Calculated properties

When CsLiOsCl6 [P312, No. 149] is calculated with r²SCAN+rVV10, the frequency of the uppermost Li NQR line is 0.009 MHz, the chlorine electric field gradient (Vzz) is 17.6 ×10²¹ V/m², the η of the EFG at Cl is 0.21, the Cl quadrupolar coupling constant CQ (absolute value) is 34.7 MHz and the frequency of the uppermost Cl NQR line is 17.5 MHz.
When PbZrSiO5 [C2/c, No. 15] is calculated with r²SCAN shifted to the HSE06 gap, the n∞ is 2.01, the high-frequency dielectric constant ε∞ is 4.03, the index of refraction at 589 nm is 2.05, the birefringence in the long-wavelength limit is 0.056, the birefringence at a wavelength of 589 nm is 0.059 and the Vd is 31.
We ran r²SCAN+rVV10 with HSE06 band edges on cubic NbFeSb(110) contacted by cubic Al(110) (remark: this method failed a lab check: a barrier's change between two metals on one substrate) and found that its n-type barrier height is 0.514 eV and its p-type barrier height is 0.742 eV.
We ran r2SCAN on Na3Mn2BiO6 [C2, No. 5] ((001) plane strained biaxially by +2.25%) and found that its electron effective mass is 1.66 mₑ.
When CaYAuSi3 [Fmmm, No. 69] is calculated with r2SCAN, the N(EF) including spin-orbit coupling is 0.38 per eV per atom.
We ran r2SCAN on CrCoNi2 [I-4m2] and found that its (ρλ)_max (worst transport axis) is 10.6 ×10⁻¹⁶ Ω m² and its current spin polarization is 6 %.
When RbBO2 (rubidium metaborate) [R-3c, No. 167] is calculated with LDA, the formation energy from the elements is -2.52 eV per atom. In experiments on it, the formation enthalpy is -971 kJ/mol (298 K).
When ordered Mg0.5Zn0.5Te [I-42d, No. 122] is calculated with r²SCAN and r²SCAN+rVV10 (remark: signs depend on the cell's orientation), the electronic contribution to the Pockels coefficient r41 is -2.64 pm/V and the electronic contribution to the Pockels coefficient r63 is -2.67 pm/V.
We ran BEEF-vdW on PbSi7C2Ge6 [Imm2, No. 44] (+1.6% axial strain along [001] at fixed cross-section) and found that its calculated band gap is 0.00 eV.
We ran r²SCAN+rVV10 on CsCuS [Cmcm, No. 63] and found that its electron effective mass is 0.38 mₑ.
We ran optB86b-vdW on filled skutterudite LaRu4Sb12 and found that its elastic constant C33 is 199 GPa, its elastic constant C44 is 39.6 GPa and its elastic constant C66 is 39.6 GPa.
When electrons in the conduction band of BaAgP [P63/mmc, No. 194] is calculated with HSE06 with spin–orbit coupling, the S at carrier concentration 1e+18 cm⁻³ and T = 900 K is -113 μV K⁻¹, the S at carrier concentration 1e+19 cm⁻³ and T = 900 K is -483 μV K⁻¹, the S at carrier concentration 1e+20 cm⁻³ and T = 900 K is -312 μV K⁻¹ and the S at carrier concentration 1e+21 cm⁻³ and T = 900 K is -152 μV K⁻¹.
We ran r²SCAN shifted to the HSE06 gap on PbPdSi(P2O7)2 [P21/m, No. 11] and found that its n∞ is 1.76, its high-frequency dielectric constant ε∞ is 3.09, its index of refraction at 589 nm is 1.78, its birefringence in the long-wavelength limit is 0.078, its birefringence at a wavelength of 589 nm is 0.087 and its Vd is 48.
When CeYbSe3 [Cmcm, No. 63] is calculated with r²SCAN+rVV10 (remark: One compound that might be among its lowest competing phases, Ce4Yb11Se22 (from the Materials Project, space group C2/m, with 37 atoms in its primitive cell), went uncalculated, so the energy above the hull may be too low), the hull distance is 11 meV/atom.
When Ba on K's site in K3ErSi3O8(OH)2 [Pnma] (site 4c at 0.13 0.25 0.08, in the growth that favours it most) is calculated with r²SCAN with HSE06 band edges, the energy of defect formation with the Fermi level at the gap centre is 0.38 eV.
We ran r²SCAN with spin–orbit coupling on CdTe (cadmium telluride) [P6422, No. 181] (remark: The undoped crystal's own electrons and holes change the coefficient by 10 μV/K or more up to 10¹⁹ per cm³ at 900 K, and the second set's often at heavier doping and lower temperature too. Those values hang on the gap, and on giving electrons and holes the same relaxation time. r2SCAN usually makes a gap too narrow. HSE06 gives these bands a gap of 0.81 eV) and found that its relaxation-time-normalized electrical conductivity of the undoped crystal parallel to the a axis at room temperature is 1.6e-05 ×10¹⁸ per Ω m s, its relaxation-time-normalized electrical conductivity of the undoped crystal parallel to the a axis at 600 K is 0.012 ×10¹⁸ per Ω m s, its relaxation-time-normalized electrical conductivity of the undoped crystal parallel to the a axis at 900 K is 0.13 ×10¹⁸ per Ω m s and its intrinsic c-axis conductivity per unit relaxation time (σc/τ) at T = 900 K is 0.20 ×10¹⁸ per Ω m s.
When Rb3HgCl5 [I4/mcm] is calculated with r²SCAN+rVV10, the calculated minimum direct band gap is 3.04 eV and the bandgap calculated with spin–orbit coupling (SOC) is 2.99 eV.
We ran r2SCAN on Ba2PtF6 [Cmce, No. 64] and found that its hull distance is 72 meV/atom, its atomisation energy per atom is 4.88 eV per atom, its density ρ is 5.85 g/cc and its formation enthalpy with spin-orbit coupling is -3.208 eV per atom.
When pseudobrookite-type aluminum titanate is calculated with G0W0 from r²SCAN, the calculated G0W0 direct quasiparticle gap is 5.96 eV.
We ran r2SCAN on the (010) surface of Ca(N3)2 [Fddd] (ending in 2 N over CaN2) and found that its position of filled surface states above the valence band edge is 0.45 eV and its direction-averaged surface stress (tensile positive) is 0.0 N/m.
When SrNb(BO3)2 [P-1, No. 2] is calculated with r²SCAN shifted to the HSE06 gap, the refractive index (589 nm, nearly ⊥ ab plane) is 1.80, the n(589 nm) at 11° from the b axis is 2.03 and the refractive index at 589 nm for light polarized at 39° to a is 2.26.
We ran r²SCAN+rVV10 with dielectric-dependent hybrid r²SCAN band edges on cubic Si(110)/cubic Ge(110), coincidence cell 3 (remark: this method missed its lab check) and found that its conduction-band edge of Si above that of Ge is -0.38 eV. Measurements on the interface of Si with Ge find a conduction band offset of 0.26 eV (in size, capacitance-voltage).
When ScTa5 [P-62m, No. 189] is calculated with TM, the formation energy from the elements is 0.31 eV per atom.
When Cs2GeP2 [Ibam, No. 72] ((100) plane strained biaxially by -1.2%) is calculated with HSE06, the lowest zone-centre optic mode frequency (negative when imaginary) is 36.69 cm^-1.
We ran r²SCAN+rVV10 on ZrMoSe3Te [P3m1] (+1.5% shear strain between [1-100] and [0001]) and found that its density of states within about 0.2 eV of the Fermi energy is 0.332 states/eV per atom, its strain-induced change in total energy is 0.154 meV/atom and its τ is 0.137 GPa.
We ran PBEsol+DMFT on Pb2FeBiO6 [Fm-3m, No. 225] (with the lattice vectors of Ba2FeBiO6) and found that its maximum dynamically screened moment of a d shell in the paramagnetic state is 3.298 μ_B and its maximum equal-time d-shell moment is 3.512 μ_B.
We ran HSE06 on CuRuF6 [P-1] and found that its high-frequency dielectric constant ε∞ is 2.84, its refractive index (RI) is 1.68, its birefringence is 0.064, its reflectivity below the band gap is 0.065 and its electronic contribution to the polarizability is 8.97 Å³ per formula unit.
When Sr2CaPbBr8 [P2/m, No. 10] is calculated with r²SCAN+rVV10, the calculated Eg^dir (with SOC) is 3.42 eV.
We ran r2SCAN on Ce2InS5 [Pbam] and found that its free-carrier plasma frequency is 0.59 eV, its √⟨v_F²⟩ is 0.57 ×10⁵ m/s, its interconnect figure of merit ρλ is 88.7 ×10⁻¹⁶ Ω m², its minimum plasma energy ħω_p is 0.12 eV, its maximum plasma frequency is 1.00 eV and its ρ0λ along the best axis is 31.2 ×10⁻¹⁶ Ω m².
We ran r²SCAN+D3(BJ) on the (0001) surface of CaSn2Bi2 [R-3m, No. 166] (8.9 Å thin film) and found that its surface IP is 4.02 eV.
We ran r2SCAN on w-boron arsenide and found that its isotropic average of the lattice thermal conductivity tensor at room temperature is 1071 W/(m K), its κph(300 K) perpendicular to the c axis is 1156 W/(m K), its κL along the c axis at room temperature is 900.8 W/(m K) and its κl,avg (300 K, no isotope scattering) is 1236 W/(m K). When BAs (zincblende, F-43m) is measured, the thermal conductivity is 11.4 W/(cm K), the thermal conductivity is 1000 W/(m K) (single crystal, grown by chemical vapor transport) and the thermal conductivity is 1000 W/(m K) (single crystal, grown by CVT with NH4I).
When ScTi4Co5 [P4/mmm, No. 123] is calculated with r2SCAN, the first-neighbor distance r(Ti–Co) is 2.53 angstrom and the first-neighbor distance r(Sc–Co) is 2.75 angstrom.